Calculated properties

[r²SCAN with HSE06's shift] amorphous Al68Y25Si7 oxide (remark: a learned potential made the glass): calculated Tauc gap = 6.082 eV, refractive index at 633 nm = 1.743
[HSE06 hybrid DFT] Ag3GeS4 in Pmn21: calculated band gap = 0.00 eV
[HSE06+D3] C4H6N4O3S2 in P-1: lattice constant a = 5.269 Å, lattice constant b = 8.927 Å, lattice constant c = 9.362 Å, density = 1.808 g/cm³, mean distance to the nearest neighbour = 1.219 Å, shortest distance from H to its first shell of neighbours = 1.020 Å; vs expt.: a = 5.282, b = 8.929, c = 9.352 Å (single crystal, 100 K, single-crystal X-ray diffraction, on the paper's own axes)
[r²SCAN+rVV10] Sr2CdCl6 in P21/c: distance to the next valence band = 0.00 eV
[MACE-MPA-0 (machine-learned potential)] RhCo3Pt in R3m, (11-20) face, t_film = 7.8 Å: surface energy = 2.16 J/m2
[r2SCAN meta-GGA] PtIrO4 in P2/m: elastic constant (C11) = 271 GPa, elastic constant (C12) = 155 GPa, elastic constant (C13) = 232 GPa, elastic constant (C22) = 500 GPa, elastic constant (C23) = 185 GPa, elastic constant (C33) = 326 GPa
[r2SCAN meta-GGA] Sr3CaRe2N6 in P-3m1: volume = 18.9 Å³/atom
[r²SCAN+rVV10] HgAsBr in P21/m: electron density of states mass = 0.51 m_e, effective density of conduction states at 300 K = 9.1e+18 per cm³, distance to the next conduction band = 0.60 eV, hole mass = 0.66 m_e, hole density of states mass = 0.90 m_e, effective density of valence states at 300 K = 2.1e+19 per cm³
[r²SCAN+rVV10] Pb5ZrTi4O15 in Cmm2: density = 7.93 g/cm³, energy above competing phases = 9 meV/atom, cohesive energy = 5.99 eV/atom
[HSE06 with spin–orbit coupling] SnWO4 in P21/c, electron transport: Seebeck coefficient at 300 K (doping 1e+18 per cm³) = -667 μV/K, Seebeck coefficient at 300 K (doping 1e+19 per cm³) = -468 μV/K, Seebeck coefficient at 300 K (doping 1e+20 per cm³) = -272 μV/K, Seebeck coefficient at 300 K (doping 1e+21 per cm³) = -85 μV/K
[WC] Sr2AuP in Fm-3m: hole mass (harmonic mean over directions) = 0.168 m_e
[r2SCAN meta-GGA] HfZrTiNi2Pd2As4 in Pm: elastic constant (C11) = 205 GPa, elastic constant (C12) = 103 GPa, elastic constant (C13) = 90.9 GPa, elastic constant (C22) = 220 GPa, elastic constant (C23) = 108 GPa, elastic constant (C33) = 251 GPa
[r2SCAN meta-GGA] Ir3Sn4 in R-3m: interband ε2 (0.5 eV) = 33, interband ε2 (0.75 eV) = 24, interband ε2 (1 eV) = 34, interband ε2 (1.25 eV) = 28, interband ε2 (1.5 eV) = 19, interband ε2 (2 eV) = 14
[r2SCAN meta-GGA] AgGeS2 in Pmn21: resistivity times mean free path along worst axis = 888 ×10⁻¹⁶ Ω m²
[r2SCAN meta-GGA] IrBe2Al in Fm-3m: density = 8.99 g/cm³, cohesive energy = 5.01 eV/atom, states at Fermi level = 0.33 per eV per atom
[r2SCAN meta-GGA] Ni2GeSi in Pmn21: electron phonon coupling lambda = 0.24, three lowest branches share of lambda = 28 %, superconducting temperature = 0.00 K, superconducting temperature anisotropic = 0.00 K, Sommerfeld coefficient with phonon enhancement = 3.1 mJ/(K² mol of formula units), states of both spins at Fermi level = 0.26 per eV per atom
[r2SCAN meta-GGA] Sc4AsTe2S in P2/m: wavelength (dip in reflectance) = 470 nm, reflectance (dip in reflectance) = 27 %
[r2SCAN meta-GGA] Y2Pt3 in C2/m: colour CIELAB (L*) = 76, colour CIELAB (a*) = -1, colour CIELAB (b*) = 1, colour CIELAB (C*) = 2
[DD-RSH-CAM] AgBS2 in R3c, S vacancy: transition level above valence band (+2/0) = 0.67 eV, transition level below conduction band (+2/0) = 3.19 eV, transition level above valence band (0/-1) = 3.14 eV, transition level below conduction band (0/-1) = 0.72 eV, transition level above valence band (-1/-2) = 3.86 eV, transition level below conduction band (-1/-2) = 0.00 eV
[r2SCAN meta-GGA] RbCr5S8 in C2/m, at 300 K: lattice thermal conductivity (a) = 3.6 W/(m K), lattice thermal conductivity (b) = 11 W/(m K), lattice thermal conductivity (c) = 2.9 W/(m K)
[r2SCAN meta-GGA] Ca4TiSn3Si4O20 in P-1: strongest infrared line = 841 cm-1, strongest infrared line's intensity = 2905 km/mol, total infrared intensity = 27051 km/mol, highest polar longitudinal frequency = 1013 cm-1
[r²SCAN+U] CsNi2F6 in Fd-3m: energy of formation = -2.37 eV/atom
[r²SCAN+DMFT at 600 K with a fixed double counting, paramagnetic, with an assumed rate for phonons] Mg3Ni2Ga in Fd-3m (remark: with mostly assumed scattering): resistivity at 600 K by DMFT = 32 μΩ cm, Seebeck coefficient at 600 K by DMFT = -27.6 μV/K
[rMS-RPBEl] ScPt5Sb in P4/mmm: volume = 17.1 Å³/atom